First-principles data

At the r2SCAN+rVV10 level, RbLaSe2 in R-3m shows a reaction energy for release of solid selenium of 3.80 eV per Se atom and a first-stage gravimetric selenium release capacity of 20.7 %.

According to DFT-PBEsol, cubic trirubidium antimonide has a lowest optical phonon frequency at Γ (imaginary shown as negative) of 44.37 cm^-1 and a linear birefringence (e-ray index minus o-ray index) of 0.000.

At the HSE06@PBE level, LiInO2 in I41/amd (+2% biaxial strain in the (001) plane, other dimensions held) shows a computed band gap of 3.22 eV. As measured, LiInO2 (I41/amd) has an optical gap of 4.0 eV (from a Tauc plot, at an unstated temperature, by diffuse reflectance, on a powder).

At the r2SCAN+U+rVV10 level, CoHfCl6 in P-31c shows a formation energy from the elements of -1.70 eV atom⁻¹.

According to r2SCAN+rVV10, cubic perovskite thallium magnesium trifluoride has a formation energy from the elements of -3.10 eV atom⁻¹.

At the r2SCAN+rVV10 level, vacancy-ordered double perovskite cesium hexachlorotellurate(IV) shows a dn_avg/dP of 56.59 10⁻³ per GPa, a maximum stress-optic coefficient of 20.93 per TPa, a maximum M2 (longitudinal acoustic mode) of 63.42 10⁻¹⁵ s³/kg and a highest value of the Brillouin figure n⁷p²/(ρv) of 590 10⁻⁹ m² s/kg.

According to DFT-r2SCAN, Li5SrSi2 in R-3m has a volume of 18.2 A^3/atom.

According to LDA+SOC, ordered W0.5Mo2.5Pt in P-4m2 (remark: doubtful: it includes the strain energy of another functional's geometry) has a formation energy from the elements of -0.10 eV atom⁻¹.

At the SCAN level, InAl2P3 in I-4m2 shows a volume of 22.0 A^3/atom.

At the DFT-PBE level, CsAlTe2 in I-4m2 shows a computed lowest direct bandgap of 1.21 eV.

According to DFT-r2SCAN, Pt2In3 in P63/mmc has a computed band gap of 0.00 eV.

According to DFT-HSE06, Li2Tl2SiO4 in P21 has a computed band gap of 2.43 eV.